First-principles data

HfNbN2 (space group Fd-3m) by PBEsol → D_calc 11.33 g/cm3, formation energy with respect to competing phases 71 meV per atom, N(E_F) 0.39 per eV per atom
BaNi10P6 (space group Cmce) by r²SCAN → D_calc 6.74 g/cm3, formation energy with respect to competing phases 5 meV per atom, cohesive energy per atom 4.74 eV atom⁻¹, N(E_F) 0.51 per eV per atom
ZrMnB4 (space group Pbam) by r²SCAN → D_calc 5.86 g/cm3, formation energy with respect to competing phases -1 meV per atom, cohesive energy per atom 6.32 eV atom⁻¹, N(E_F) 0.25 per eV per atom
ordered Hf₀.₅Zr₀.₂₅Ti₀.₂₅N (space group R-3m, rhombohedral) by r²SCAN → D_calc 10.21 g/cm3, formation energy with respect to competing phases 52 meV per atom, cohesive energy per atom 7.18 eV atom⁻¹, N(E_F) 0.33 per eV per atom
amorphous Al65Hf35 oxide by r²SCAN+rVV10 (remark: a learned potential made the glass) → material density 5.86 g/cm3
LaCu4Al (space group P-6m2) by r²SCAN → D_calc 7.14 g/cm3
MgZrCu₄ (space group F-43m, cubic) by r²SCAN → D_calc 7.15 g/cm3, formation energy with respect to competing phases 7 meV per atom, cohesive energy per atom 3.99 eV atom⁻¹, N(E_F) 0.34 per eV per atom
AgGaSiO4 (space group R3c) by PBEsol → D_calc 3.46 g/cm3, formation energy with respect to competing phases 118 meV per atom
C₁₄H₂₂I₂N₂O₄PtS₂ (space group P-1, triclinic) by r²SCAN+rVV10 → D_calc 2.50 g/cm3
K₅CuO₂Te (space group P4/mmm, tetragonal) by r²SCAN → D_calc 2.685 g/cm3, mean nearest-neighbour distance 2.498 Å, a 5.379 Å, c-axis length 8.949 Å, ⟨d⟩ from the K site to its 2 NNs 2.701 Å
a-Zn₀.₆₁In₀.₃₂Al₀.₀₇O₁.₁₉₅ by r²SCAN+rVV10 (remark: a learned potential made the glass) → material density 5.957 g/cm3, elastic modulus 99.569 GPa, average cation coordination 4.621, average nearest-neighbor bond length 2.039 Å, formation energy relative to the pure elements -1.746 eV atom⁻¹
Sr2CuNiCoFeN4 (space group P1) by r²SCAN → D_calc 5.32 g/cm3, cohesive energy per atom 4.28 eV atom⁻¹
VW₂NbSi₈ (space group P4/mmm, tetragonal) by r²SCAN → D_calc 7.548 g/cm3, mean nearest-neighbour distance 2.578 Å, a 3.203 Å, c-axis length 15.79 Å, ⟨d⟩ from the Nb site to its 10 NNs 2.668 Å
MgIr₂In (space group Fm-3m, cubic) by r²SCAN → D_calc 13.77 g/cm3, mean nearest-neighbour distance 2.737 Å, a 6.320 Å, ⟨d⟩ from the Mg site to its 8 NNs 2.737 Å
CuIn₄N₄ (space group P-6m2, hexagonal) by r²SCAN → D_calc 6.40 g/cm3, formation energy with respect to competing phases 185 meV per atom, cohesive energy per atom 3.52 eV atom⁻¹, N(E_F) 0.12 per eV per atom
A15 Ti3Ir (space group Pm-3n) by r²SCAN → D_calc 8.90 g/cm3, formation energy with respect to competing phases -29 meV per atom, cohesive energy per atom 5.91 eV atom⁻¹, N(E_F) 0.94 per eV per atom
a-Y₀.₄₇Hf₀.₃₂Sc₀.₂₁O₁.₆₆ by r²SCAN+rVV10 (remark: a learned potential made the glass) → material density 6.442 g/cm3, elastic modulus 139.277 GPa, average cation coordination 6.306, average nearest-neighbor bond length 2.200 Å, formation energy relative to the pure elements -3.815 eV atom⁻¹
Sc₂Ti₂O₇ (space group C2/m, monoclinic) by r²SCAN → D_calc 3.409 g/cm3, mean nearest-neighbour distance 1.876 Å, a 6.374 Å, unit-cell edge length b 8.923 Å, c-axis length 5.182 Å, cell angle beta (conventional cell) 100.3 degrees
ZnTiH6 (space group Fm-3m) by PBEsol → D_calc 2.216 g/cm3, mean nearest-neighbour distance 1.747 Å, a 7.098 Å, ⟨d⟩ from the H site to its 2 NNs 1.774 Å
Gd₃Ni₂Pb (space group P-3m1, trigonal) by r²SCAN → D_calc 9.20 g/cm3, formation energy with respect to competing phases 186 meV per atom, cohesive energy per atom 4.34 eV atom⁻¹, N(E_F) 0.44 per eV per atom
MgAuScSiS₄ (space group P3m1, trigonal) by r²SCAN+rVV10 → D_calc 4.30 g/cm3, formation energy with respect to competing phases 254 meV per atom, cohesive energy per atom 4.47 eV atom⁻¹
Na₃Ir₄Ge₄ (space group I-43m, cubic) by PBEsol → D_calc 8.82 g/cm3, formation energy with respect to competing phases 47 meV per atom, N(E_F) 0.51 per eV per atom
Sc3SiS2 (space group Immm) by r²SCAN → D_calc 3.361 g/cm3, mean nearest-neighbour distance 2.646 Å, a 3.739 Å, unit-cell edge length b 5.301 Å, c-axis length 11.32 Å, average distance d_avg from Si to the 6 nearest atoms 2.644 Å
YbPd₅Al₂ (space group I4/mmm, tetragonal) by PBEsol → D_calc 10.28 g/cm3, mean nearest-neighbour distance 2.631 Å, a 4.090 Å, c-axis length 14.66 Å, ⟨d⟩ from the Yb site to its 12 NNs 2.925 Å [lab value: a = 4.087, c = 14.592 Å (polycrystal, Guinier powder X-ray diffraction)]